The ionization energy of B is 8.30 eV. C has an ionization energy of 11.26 eV. What is the ionization energy of N? It is 14.53 eV. What is the ionization energy of O? It is 13.62 eV. Tables give the ionization energy of F as 17.42 eV. For Ne, the ionization energy is 21.56 eV. The ionization energy of Na is 5.14 eV. Mg's ionization energy is 7.65 eV. What is the ionization energy of Al? It is 5.99 eV. The element Si has an ionization energy of 8.15 eV.